DFT results

| Crystal | Space group | Case | Theory | Remark | Formation energy [eV per atom] | measured |
|---|---|---|---|---|---|---|
| tetragonal ordered Ba₀.₅Ca₀.₅IrN | P4̄m2 | - | DFT (r2SCAN) | - | -0.7 | - |
| orthorhombic ordered Sr₀.₇₅Ca₀.₂₅O | Cmmm | - | DFT (r2SCAN) | - | -3.0 | - |
| rhombohedral B₂Ca₃O₆ | R3̄c | - | DFT (r2SCAN) | - | -3.1 | formation enthalpy = -3429.1 kJ/mol (298 K) |
| tetragonal rubidium barium hafnium oxide Rb₂Ba₅Hf₂O₈ | I4mm | - | r²SCAN+rVV10 | - | -2.8 | - |
| hexagonal AlBF₂O₃Ra | P6̄2c | - | DFT (r2SCAN) | - | -3.4 | - |
| Ti4CrGa3 | I4/mmm | - | SOGGA | doubtful: it includes the strain energy of another functional's geometry | -0.4 | - |
| orthorhombic hafnium titanium silicide HfTiSi | Ima2 | - | DFT (LDA) | - | -0.7 | - |
| Hf3Zr4Fe2 | P-1 | - | DFT (r2SCAN) | - | 0.1 | - |
| tetragonal Nb₅Cu intermetallic | P4/mmm | - | RPA@r²SCAN | - | 0.0 | - |
| rhombohedral ordered Mg₀.₂₅Hg₀.₇₅Se₀.₂₅Te₀.₇₅ | R3m | - | hybrid DFT (HSE06) | - | -0.5 | - |
| Mg4RhCu3 | P4/mmm | - | DFT-PBEsol | - | -0.2 | - |
| RbLaMgCl6 | P-31c | - | r²SCAN+rVV10 | - | -2.5 | - |
| orthorhombic LaCu₂Ga₅ intermetallic | Immm | - | DFT (r2SCAN) | - | -0.4 | - |
| rhombohedral ordered Zr₀.₂₅Ti₀.₇₅S₂ | R3̄m | - | vdW-DF2 | - | -1.5 | - |
| rhombohedral La₂MgO₁₂Ra₂Ti₃ | R3̄m | - | DFT (r2SCAN) | - | -3.4 | - |
| Cu₀.₅Ni₀.₅Nb₂O₆ | Pbcn | randomly substituted solid solution | r²SCAN+U | - | -2.6 | - |
| Co2VGa | Fm-3m | - | AM05 | - | -0.3 | formation enthalpy = -113.6 kJ/mol (powder, 298 K, high-temperature direct synthesis calorimetry) |
| hexagonal YFe₃Co₂ intermetallic | P6/mmm | - | DFT (r2SCAN) | - | -0.1 | - |
| tetragonal titanium palladium telluride Ti₂Pd₉Te | P4/mmm | - | DFT (r2SCAN) | - | -0.5 | - |
| Hg3SeTe2 | P63mc | - | hybrid DFT (HSE06) | doubtful: it includes the strain energy of another functional's geometry | -0.3 | - |
| orthorhombic lanthanum silver zinc silicide La₃Ag₂Zn₂Si₄ | Immm | - | DFT (r2SCAN) | - | -0.6 | - |
| rhombohedral Mg₃Ag₄Al intermetallic | R3̄m | - | DFT (r2SCAN) | - | -0.2 | - |
| orthorhombic Ba₆IrPd₂ intermetallic | Pnnm | - | DFT (r2SCAN) | - | -0.4 | - |
| tetragonal O₄PoPu | I4₁/amd | - | DFT (r2SCAN) | - | -2.3 | - |
| TiSbTe4 | P4/mcc | - | r²SCAN+rVV10 | - | -0.3 | - |
| cubic lanthanum plutonium oxide La₂Pu₂O₇ | Fd3̄m | - | r²SCAN+U | - | -3.7 | - |
| orthorhombic Ga₂MgS₃Se | Pnma | - | HSE06+D3 | - | -1.0 | - |
| tetragonal Fe₆Pt₄NiPd intermetallic | I4/mmm | - | DFT (LDA) | doubtful: it includes the strain energy of another functional's geometry | 0.0 | - |
| triclinic lithium molybdenum oxide Li₄MoO₅ | P1̄ | - | DFT (r2SCAN) | - | -2.3 | - |
| monoclinic Ba₂AgAu intermetallic | P2₁/m | - | DFT (r2SCAN) | - | -0.5 | - |
| tetragonal Ti₃VRh₁₂ intermetallic | P4/mmm | - | DFT (r2SCAN) | - | -0.6 | - |
| orthorhombic MgIrZn intermetallic | Imma | - | DFT (r2SCAN) | - | -0.4 | - |